Calculations on RbLiAl2Se4 (space group Cc) with a learned potential, harmonic, at constant volume, on a structure that the potential relaxed and DFT didn't yield a harmonic phonon heat capacity at 298 K calculated with a machine-learned potential of 180.8 J/(mol K). With PET-OMAD-S (machine-learned potential), we obtain for B2 TiRu (space group Pm-3m) an average linear CTE at room temperature of 7.682 ×10⁻⁶ K⁻¹, a mean Gruneisen parameter ⟨γ⟩ (300 K) of 1.770, a heat capacity at constant pressure (300 K) of 46.16 J/(mol K) and a S_298.15 of 53.32 J/(mol K). With PBEsol, harmonic, at constant volume, we obtain for KNaAl2Se4 (space group I422) (element: Na) a constant-volume heat capacity at 298 K (PBEsol, harmonic approximation) of 185.6 J/(mol K). Calculations on BaCu2Se2 (space group I4/mmm, #139) with PET-OMAD-S (machine-learned potential) yield a wavenumber of the lowest-lying optical phonon at the Brillouin zone centre (negative if imaginary) of 57.44 cm^-1, an average linear CTE at room temperature of 29.39 ×10⁻⁶ K⁻¹, an in-plane (⊥ c) coefficient of linear thermal expansion at room temperature of 46.34 ×10⁻⁶ K⁻¹, a c-axis coefficient of thermal expansion (CTE) at room temperature of -4.525 ×10⁻⁶ K⁻¹, a mean Gruneisen parameter ⟨γ⟩ (300 K) of 2.691 and a heat capacity at constant pressure (300 K) of 130.10 J/(mol K). In the lab, BaCu2Se2 (Pnma) shows a Grüneisen parameter of 2.03 (295 K, heat capacity with expansion and bulk modulus from synchrotron XRD). Calculations on BaAlGeH (space group P3m1) with PET-OMAD-S (machine-learned potential) yield an average linear CTE at room temperature of 15.23 ×10⁻⁶ K⁻¹, a mean Gruneisen parameter ⟨γ⟩ (300 K) of 1.331, a heat capacity at constant pressure (300 K) of 77.56 J/(mol K) and a S_298.15 of 111.48 J/(mol K). Calculations on Zr3ScN4 (space group Pm-3m) with PBEsol yield an average linear CTE at room temperature of 6.180 ×10⁻⁶ K⁻¹, a mean Gruneisen parameter ⟨γ⟩ (300 K) of 1.725, a heat capacity at constant pressure (300 K) of 157.28 J/(mol K) and a S_298.15 of 138.08 J/(mol K). With PET-MAD, by thermodynamic integration, we obtain for ZrTiAl4 (space group P63mc) a melting point predicted by a universal machine-learning interatomic potential of 1566 K, a heat of fusion by a universal potential of 141.0 kJ/mol and a ΔV_fus/V from a universal MLIP of 6.1 %. Calculations on NbP2 (niobium diphosphide) (space group C2/m, #12) with PET-OMAD, quasi-harmonic to first order, at constant pressure (on a structure that the potential relaxed and DFT didn't) yield a heat capacity at constant pressure at 300 K by a learned potential of 65.4 J/(mol K). Calculations on Rh2BeSi (space group Fm-3m, #225) with r²SCAN, harmonic yield a ratio of the frequencies just above and just below the lowest phonon gap in r2SCAN (1 for a gapless spectrum) of 1.18, a r2SCAN ZPE of 47.7 meV per atom and a vibrational entropy S_vib at 298 K (r2SCAN) of 95.2 J/(mol K). With PBEsol+DMFT at 600 K, we obtain for SrLaTiO4 (space group C2/m, #12) an electronic heat capacity coefficient by DMFT of 28.0 mJ/(mol K²). Calculations on Pd2Al (space group Pnma, #62) with a learned potential, quasi-harmonic to first order, at constant pressure, on a structure that the potential relaxed and DFT didn't yield a heat capacity at constant pressure at 300 K by a learned potential of 70.8 J/(mol K). Calculations on AlB2P2As (space group I-4m2) with PET-OMAD-S (machine-learned potential) yield a wavenumber of the lowest-lying optical phonon at the Brillouin zone centre (negative if imaginary) of 144.6 cm^-1, an average linear CTE at room temperature of 4.151 ×10⁻⁶ K⁻¹, a mean Gruneisen parameter ⟨γ⟩ (300 K) of 0.739, a heat capacity at constant pressure (300 K) of 109.56 J/(mol K) and a S_298.15 of 99.54 J/(mol K). With PET-OMAD-S (machine-learned potential), we obtain for ZnSe (zinc(II) selenide) (external pressure of 2 GPa) an average linear CTE at room temperature of 5.853 ×10⁻⁶ K⁻¹, a mean Gruneisen parameter ⟨γ⟩ (300 K) of 0.695, a heat capacity at constant pressure (300 K) of 47.28 J/(mol K) and a S_298.15 of 71.72 J/(mol K). Experiment gives ZnSe (F-43m) at ambient pressure a Grüneisen parameter of 0.75 (high-temperature value, thermal expansion), a heat capacity of 50 J/(mol K) (298 K, experimental value from handbooks) and a standard entropy of 16.8 cal/(mol K) (298 K). Experiment gives ZnSe (sphalerite, F-43m) at ambient pressure a linear thermal expansion coefficient of 7.1 10⁻⁶/K. With a learned potential, harmonic, at constant volume, on a structure that the potential relaxed and DFT didn't, we obtain for K3Cd2ZnSb3 (space group P-62m) a harmonic phonon heat capacity at 298 K calculated with a machine-learned potential of 218.7 J/(mol K). Calculations on CsRbCl2 (space group P4/mmm, #123) with PET-OMAD-S (machine-learned potential) yield an average linear CTE at room temperature of 41.27 ×10⁻⁶ K⁻¹, a mean Gruneisen parameter ⟨γ⟩ (300 K) of 1.700, a heat capacity at constant pressure (300 K) of 104.52 J/(mol K) and a S_298.15 of 204.20 J/(mol K). With PET-OMAD-S (machine-learned potential), we obtain for Cu (copper) an average linear CTE at room temperature of 15.74 ×10⁻⁶ K⁻¹, a mean Gruneisen parameter ⟨γ⟩ (300 K) of 2.084, a heat capacity at constant pressure (300 K) of 24.19 J/(mol K) and a S_298.15 of 31.73 J/(mol K). In experiments on it, the linear thermal expansion coefficient is 16.5 10⁻⁶/K (fcc, 293 K), the Grüneisen parameter is 2 (fcc), the heat capacity is 24.5 J/(mol K) (solid) and the standard entropy is 33.15 J/(mol K) (native copper, 298 K). With r²SCAN+rVV10, harmonic, at constant volume, we obtain for CsBaMg3P3 (space group P4/nmm) (element: Ba) a Cv (r2SCAN, harmonic, T = 298 K) of 181.6 J/(mol K). Calculations on RhSi3As3 (space group Cm, #8) (element: Si) with a learned potential, harmonic, at constant volume, on a structure that the potential relaxed and DFT didn't yield a harmonic phonon heat capacity at 298 K calculated with a machine-learned potential of 149.8 J/(mol K). With a learned potential, harmonic, on a structure that the potential relaxed and DFT didn't, we obtain for CaPrCu2 (space group Fm-3m) an edge ratio ν_high/ν_low of the lowest-lying vibrational band gap predicted by an ML potential (1 for a gapless spectrum) of 1.28, a ZPE (MLIP) of 20.7 meV per atom and a vibrational contribution to the entropy at T = 298 K (ML potential) of 172.4 J/(mol K). Calculations on Na3GdMn2O6 (space group P-1, #2) with a learned potential, quasi-harmonic to first order, at constant pressure, on a structure that the potential relaxed and DFT didn't yield a heat capacity at constant pressure at 300 K by a learned potential of 251 J/(mol K). Calculations on Th3Bi4 (space group I-43d, #220) with PBEsol, quasi-harmonic to first order, at constant pressure, with the electrons' part, if any yield a heat capacity at constant pressure at 300 K by PBEsol of 175.7 J/(mol K). With r²SCAN, harmonic, at constant volume, we obtain for AcPd3 (space group Pm-3m, #221) a Cv (r2SCAN, harmonic, T = 298 K) of 98.0 J/(mol K). With a learned potential, quasi-harmonic to first order, at constant pressure, on a structure that the potential relaxed and DFT didn't, we obtain for Zr3In (space group Pm-3m) a heat capacity at constant pressure at 300 K by a learned potential of 96.8 J/(mol K). With PBEsol, we obtain for Ti2RuCu (space group P4/mmm, #123) a wavenumber of the lowest-lying optical phonon at the Brillouin zone centre (negative if imaginary) of 146.9 cm^-1, an average linear CTE at room temperature of 9.751 ×10⁻⁶ K⁻¹, a mean Gruneisen parameter ⟨γ⟩ (300 K) of 1.867, a heat capacity at constant pressure (300 K) of 96.84 J/(mol K) and a S_298.15 of 126.76 J/(mol K).